Simulation summary

[GGA-PBEsol] CoPdZnO4 (Imma, no. 74): unit cell dimension a = 5.755 Å, unit cell dimension b = 5.813 Å, lattice constant c = 8.700 Å, ρ = 6.726 g/cc, mean nearest-neighbor separation = 1.931 Å
[r2SCAN+rVV10] Zn2TeSe (I-42d): specific heat capacity at constant volume c_V (T = 298 K) = 0.283 J g⁻¹ K⁻¹
[r2SCAN+rVV10 with HSE06 band edges] PdGeO4 (C2/m), Cl on O's site, site 4i at 0.11 0 0.38 (remark: further charges may be stable): number of unpaired electrons in the +1 charge state = 0.00, number of unpaired electrons in the 0 charge state = 1
[r2SCAN+rVV10 with HSE06 band edges] rubidium tetrachlorocadmate (I4/mmm, no. 139), cadmium self-interstitial, growth conditions most conducive to defect formation (remark: further charges may be stable): formation energy at the VBM for charge state +2 = -4.94 eV, formation energy at the VBM for charge state +1 = -1.27 eV, formation energy at the VBM for charge state 0 = 1.50 eV
[r2SCAN+rVV10] cobalt thiocyanate (C2/m, no. 12): energy barrier for interlayer sliding = 3.83 meV Å⁻², sliding barrier ΔE_slide (larger value if there are two inequivalent gaps) = 3.83 meV Å⁻²
[r²SCAN] RuCoGa2 (Fm-3m, no. 225), neutral gallium vacancy defect, 32-atom simulation cell, with respect to the elemental phases (remark: doubtful): formation energy E_f = 2.9 eV
[HSE] ZnBeTe2 (R3m): calculated E_g (direct) = 3.02 eV, bandgap calculated with spin–orbit coupling (SOC) = 2.27 eV, calculated smallest direct gap including spin–orbit coupling (SOC) = 2.71 eV
[r²SCAN] Pd16S7 (I-43m, no. 217), dilute W impurity (remark: it replaces Pd): enthalpy of dissolution per solute atom at saturation = 1.32 eV, misfit volume ΔV = 1.4 Å³ per solute atom
[r²SCAN] Rh3PtIn4 (I4/mmm): principal component of the electric field gradient at the indium site = -2.09 ×10²¹ V/m², In-site field-gradient asymmetry parameter = 0.56, magnitude of C_Q(In) = 39.1 MHz, maximum indium nuclear quadrupole resonance (NQR) frequency = 6.35 MHz
[r²SCAN] Ti3NbZn2 (P4/mmm, no. 123): R at λ = 450 nm = 53 %, R at λ = 550 nm = 55 %, R at λ = 633 nm = 54 %, R at λ = 650 nm = 53 %
[r²SCAN] Ag2HgGeTe3S (Cm), (010) surface (remark: on (010), next to Hg and Te): energy barrier for dissociating gaseous H2 on the surface (r²SCAN) = 1.09 eV, transition-state energy E_TS for dissociative adsorption of H2 (r²SCAN) = 1.09 eV
[r2SCAN with HSE06 band edges] Bi3In4S10 (P-1), interstitial H: zero-phonon line (ZPL) for hole capture at q = -1 = 1.10 eV, Franck-Condon shift d_FC for capture of a hole by a center of charge -1 = 0.36 eV, mean energy of the phonons coupled to hole capture by a centre of charge -1 = 26 meV, classical NMP hole-capture barrier (initial charge state -1) = 0.39 eV, emission peak energy for radiative hole capture in charge state -1 = 0.75 eV, PL band width W(300 K) for hole capture by the -1 state = 0.33 eV
[HSE] TaVGa2 (Amm2, no. 38): DOS near E_F (about ±0.2 eV) = 0.216 states/eV per atom, average v_F = 4.119 10⁵ m/s
[rev-vdW-DF2] PO2 (Im-3) (remark: doubtful): electron band mass = 7.01 m_0
[DD-r2SCANH] Cd2SnO4 (Pbam), Cu substituting for Sn, 1 in 4 (remark: doubtful: a hybrid seldom loses a moment, so this one has probably kept a false state from its start): calculated maximum gap around the Fermi energy = 0.778 eV, calculated HOMO-LUMO energy gap ΔE_HL = 0.000 eV, total spin magnetic moment of the cell = 0.000 μ_B, largest on-site spin moment = 0.000 μ_B
[HSE06+BSE] thiophosphoryl fluoride (Pmn2_1, no. 31), under an applied pressure of 0.5 GPa: exciton binding energy (lowest direct state) = 2.396 eV, first bright exciton energy E_X = 3.933 eV, refractive index at λ = 589 nm from the Bethe–Salpeter equation = 1.618
[r2SCAN+rVV10] Ba5PdSe4 (I4/mmm): electron band mass = 0.25 m_0
[r2SCAN+SOC] IrPt3 (Pm-3m), neutral H interstitial, 32-atom cell: DOS near E_F (about ±0.4 eV) = 1.260 states/eV per atom
[r²SCAN] TiSi2O6 (C2/c, no. 15): principal component of the electric field gradient at the titanium site = -2.21 ×10²¹ V/m², Ti-site field-gradient asymmetry parameter = 0.50, magnitude of C_Q(Ti) = 13.2 MHz, maximum titanium nuclear quadrupole resonance (NQR) frequency = 2.75 MHz, principal component of the electric field gradient at the silicon site = 1.65 ×10²¹ V/m², Si-site field-gradient asymmetry parameter = 0.03
[vdW-DF3-opt2] antifluorite rubidium oxide: ΔE_f = -1.1 eV atom⁻¹; vs experiment: formation enthalpy = -339 kJ/mol, or -1.171 eV/atom (298 K, Kubaschewski thermochemical tables)
[rev-vdW-DF2] ScSCl (Pmmn, no. 59), nanosheet, 2L: cleaving energy = 0.2 J/m²
[r²SCAN] K2Pb2(SO4)3 (I213): net spin moment = 0.0 Bohr magnetons per atom
[HSE] Sc2NbZn (P4/mmm, no. 123), (100) in-plane biaxial strain of -1.2%: lowest optical phonon frequency at Γ (imaginary shown as negative) = 132.9 cm-1
[r2SCAN+rVV10 with HSE06 band edges] RbBSe3 (P2_1/c, no. 14), chlorine replacing selenium, 4e site (0.04, 0.69, 0.86): ZPL of the conduction-band-to-defect transition (initial charge state 0) = 1.15 eV, reorganization energy for electron capture by the q = 0 defect = 0.71 eV, average phonon energy for electron capture in charge state 0 = 27 meV, Huang–Rhys factor S (lower bound, electron capture, q = 0) = 26.5, classical activation energy for non-radiative electron capture by a centre of charge 0 = 0.07 eV
[r2SCAN+rVV10] K4ZrTe4 (P4_2/nmc, no. 137): average volume per atom = 41 Å³/atom
[LDA (VWN)] Y2PtAl (P4/mmm), (110) surface, 12.5 Å film (remark: doubtful: it includes the strain energy of another functional's geometry): surface energy σ = 1.3 J/m²
[r²SCAN] YScSe3 (Cmcm, no. 63): calculated E_g = 0.5 eV
[r²SCAN] anatase titanium dioxide (I4_1/amd, no. 141), complex formed by magnesium replacing titanium and interstitial hydrogen (remark: the host may rearrange around Mg_Ti–H_i(+2); the host may rearrange around Mg_Ti–H_i(+1)): trap level E_t − E_v (+2/+1) = -0.03 eV
[r²SCAN] Ag5Au4 (I4/mmm, no. 139) (remark: metallic, and in good metals electrons carry most of the heat): K/μ = 4.51, longitudinal wave velocity = 3.38 km s⁻¹, v_t = 1.40 km s⁻¹, mean sound speed = 1.58 km s⁻¹, θ_Debye = 182 K, κ_ph,min = 0.51 W/m·K
[DFT-LDA] CsNa2AsSe4 (I-42m, no. 121): ΔE_f = -0.7 eV atom⁻¹
[AM05] Mn2GaSi (P4/mmm): net spin moment = 1.0 Bohr magnetons per atom
[r²SCAN] DyCuGe (P6_3mc, no. 186): elastic modulus c11 = 207 GPa, elastic modulus c12 = 65.5 GPa, elastic modulus c13 = 70.8 GPa, elastic modulus c33 = 86.4 GPa, elastic modulus c44 = 73.6 GPa